Compound & Space group & Case & Theory & Remark & Result & experiment \\
\hline
GeV4S8 & F-43m & double counting: fixed, bands: r2scan, kelvin: 600 & r²SCAN+DMFT at 600 K with a fixed double counting, paramagnetic & - & energy gap from paramagnetic DMFT 0.0 eV; maximum persistent local magnetic moment along one axis in the paramagnetic state (DMFT) 1.01 μB; largest DMFT instantaneous local moment m_inst along the spin quantisation axis 2.01 μB & GeV4S8 (F-43m): band gap = 0.3 eV (single crystal, dc resistivity) \\
BiSbIn2O6 & Pmn2_1, no. 31 & -1% uniaxial strain along [001] & r²SCAN & - & min. optical phonon freq. at Γ (imag. as negative) 75.68 1/cm; relative permittivity ε_r (electronic contribution, averaged over directions) 5.529; directionally averaged long-wavelength refractive index 2.351 & - \\
Mg2Zn5Ga3 & Ibam, no. 72 & - & r²SCAN & - & reflectance at a wavelength of 450 nm 68 %; reflectance at a wavelength of 550 nm 68 %; reflectance at a wavelength of 633 nm 70 %; reflectance at a wavelength of 650 nm 70 % & - \\
Ba6InGa2 & Immm, no. 71 & - & r²SCAN & - & net spin moment 0.1 Bohr magnetons per atom & - \\
ZrCo2Zn & I4/mmm, no. 139 & on the lattice of VCo2Zn & PBEsol & - & min. optical phonon freq. at Γ (imag. as negative) 263.8 1/cm & - \\
amorphous silicon boron aluminum oxynitride (Si0.51B0.32Al0.17O1.528N0.151) & - & - & r²SCAN & a learned potential made the glass & static dielectric constant 4.371 & - \\
AgPtF5 & C2/c & - & r²SCAN & - & C44 10.7 GPa; C55 27.7 GPa; C66 8.4 GPa; C15 2.1 GPa; C25 -3.3 GPa; C35 5.6 GPa & - \\
SrMg2As2 & P-3m1 & (10-11) surface, 16.9 Å film & r²SCAN & - & surface energy 0.6 J m⁻² & - \\
R-3c AlF3(10-14) on I-42d CuAlTe2(110) & - & - & r²SCAN+rVV10 with HSE06 band edges & - & valence band offset ΔE_v (positive if lower in CuAlTe2) -7.42 eV; conduction band offset ΔE_c (positive if lower in CuAlTe2) 1.21 eV & - \\
BaPuO2 & R-3m, no. 166 & - & r²SCAN+U & - & ε_1 at 633 nm -1.5; imaginary part of the dielectric function at 633 nm 4.4 & - \\
PbDy2O2 & I4/mmm & (105) surface & r²SCAN & - & work function Φ 3.5 eV & - \\
Cu2Ag & P-3m1, no. 164 & - & MS-PBEl & - & average volume per atom 13 Å³ per atom & - \\
Sc3Ni3In & Cmcm, no. 63 & - & r²SCAN & - & N(E_F) 0.61 per eV per atom & - \\
Ga8P4As3Sb & P3m1, no. 156 & - & GFN1-xTB (tight binding) & - & B_0 63 GPa & - \\
Rh5Zn2Sn & I4/mmm, no. 139 & - & r²SCAN & - & reflectance at a wavelength of 450 nm 63 %; reflectance at a wavelength of 550 nm 65 %; reflectance at a wavelength of 633 nm 65 %; reflectance at a wavelength of 650 nm 65 % & - \\
Nb2RuMo & P4/mmm, no. 123 & - & PBEsol+DMFT & - & maximum PM-phase persistent d-shell moment 0.064 μB; largest instantaneous d-shell magnetic moment 1.716 μB; quasiparticle mass renormalisation 1.119 & - \\
NaAg2YBr6 & R3, no. 146 & - & r²SCAN+rVV10 & - & E_above_hull 18 meV/atom; cohesive energy E_c 3.44 eV/atom; crystallographic density D_x 4.69 g cm⁻³ & - \\
(Nb0.75Fe0.25)2O5 & C2/c, no. 15 & randomly substituted solid solution & HSE06 & - & calculated bandgap energy 1.9 eV & - \\
Y4N2S3 & Pnnm, no. 58 & yttrium-site magnesium, site 4g at 0.21 0.44 0 & r²SCAN with HSE06 band edges & further charges may be stable & number of unpaired electrons (q = +2) 1; number of unpaired electrons (q = +1) 0.00; number of unpaired electrons (q = -1) 0.00 & - \\
IrCu2Zn & P4/mmm, no. 123 & - & r²SCAN & - & N(E_F) 0.47 per eV per atom & - \\
YPaV2O8 & I-4m2, no. 119 & - & r²SCAN & - & abs(m_spin) on Pa (SOC) 0.17 μB; net spin moment μ_S from a spin-orbit calculation 1.98 μB per formula unit & - \\
Sc12Co5Al & Immm & - & r²SCAN & - & average volume per atom 19 Å³ per atom & - \\
h-BN-type ZnO & P6_3/mmc, no. 194 & - & HSEsol & - & calculated bandgap energy 2.7 eV & ZnO (P63mc): band gap = 3.2 eV (300 K) \\
Mg7Se6Te & R3m, no. 160 & - & PBEsol & - & calculated bandgap energy 1.4 eV & - \\